| crystal | space group | method | result | observed |
|---|---|---|---|---|
| Zr5MoSi4 | P4/m | DFT-PBEsol | elastic constant C33 226.0 GPa; elastic constant C44 126.2 GPa; Poisson's ratio (Hill average) 0.227; longitudinal speed of sound in a polycrystal 6.853 km/s; transverse speed of sound in a polycrystal 4.074 km/s; elastic Debye temperature 517.7 K | - |
| rutile FeF2 | P4_2/mnm, tetragonal | DFT-PBE | elastic constant C33 151 GPa; elastic constant C44 32.1 GPa; elastic constant C66 68.2 GPa | C33 = 173.2 GPa (298 K) |
| BaNiIrSi2 | I-4m2, tetragonal | DFT-PBEsol | elastic constant C33 65.98 GPa; elastic constant C44 57.02 GPa; Poisson's ratio (Hill average) 0.295; longitudinal speed of sound in a polycrystal 3.797 km/s; transverse speed of sound in a polycrystal 2.047 km/s; elastic Debye temperature 253.6 K | - |
| γ-CuI | F-43m | DFT-PBE | elastic constant C33 50.8 GPa; elastic constant C44 21.7 GPa; elastic constant C66 21.7 GPa | C44 = 18.2 GPa (sphalerite) |
| Sc3ZnAl3Ge2 | P-62m | DFT-PBEsol | elastic constant C33 163.5 GPa; elastic constant C44 70.96 GPa; Poisson's ratio (Hill average) 0.241; longitudinal speed of sound in a polycrystal 6.194 km/s; transverse speed of sound in a polycrystal 3.620 km/s; elastic Debye temperature 462.5 K | - |
| Ba4Sn | I4/m, tetragonal | DFT-PBEsol | elastic constant C33 33.90 GPa; elastic constant C44 12.18 GPa; Poisson's ratio (Hill average) 0.222; longitudinal speed of sound in a polycrystal 2.222 km/s; transverse speed of sound in a polycrystal 1.328 km/s; elastic Debye temperature 119.5 K | - |
| CsRbAg2S2 | P4mm, tetragonal | vdW-DF2 | elastic constant C33 31.36 GPa; elastic constant C44 7.45 GPa; Poisson's ratio (Hill average) 0.344; longitudinal speed of sound in a polycrystal 2.724 km/s; transverse speed of sound in a polycrystal 1.327 km/s; elastic Debye temperature 142.9 K | - |
| RuRh3Ga4 | P4/mmm, tetragonal | DFT-PBEsol | elastic constant C33 341.7 GPa; elastic constant C44 89.98 GPa; Poisson's ratio (Hill average) 0.316; longitudinal speed of sound in a polycrystal 5.610 km/s; transverse speed of sound in a polycrystal 2.910 km/s; elastic Debye temperature 408.4 K | - |
| CsTaO3 | R-3, rhombohedral | DFT-PBEsol | elastic constant C33 33.85 GPa; elastic constant C44 22.61 GPa; Poisson's ratio (Hill average) 0.268; longitudinal speed of sound in a polycrystal 3.728 km/s; transverse speed of sound in a polycrystal 2.099 km/s; elastic Debye temperature 267.0 K | - |
| cubic SrTiO3 | Pm-3m | SCAN | elastic constant C33 360 GPa; elastic constant C44 124 GPa; elastic constant C66 124 GPa | C44 = 123.6 GPa (cubic, single crystal) |
| MgZn4S3Te2 | R3m, rhombohedral | DFT-PBEsol | elastic constant C33 118.1 GPa; elastic constant C44 13.19 GPa; Poisson's ratio (Hill average) 0.336; longitudinal speed of sound in a polycrystal 4.360 km/s; transverse speed of sound in a polycrystal 2.168 km/s; elastic Debye temperature 253.6 K | - |
| YNi2B2C | I4/mmm | PBE+D3 | elastic constant C33 284 GPa; elastic constant C44 63.9 GPa; elastic constant C66 139 GPa | C33 = 261 GPa (single crystal, 300 K, resonant ultrasound spectroscopy), C44 = 64.4 GPa (single crystal, 300 K, resonant ultrasound spectroscopy), C66 = 142 GPa (300 K, ultrasound) |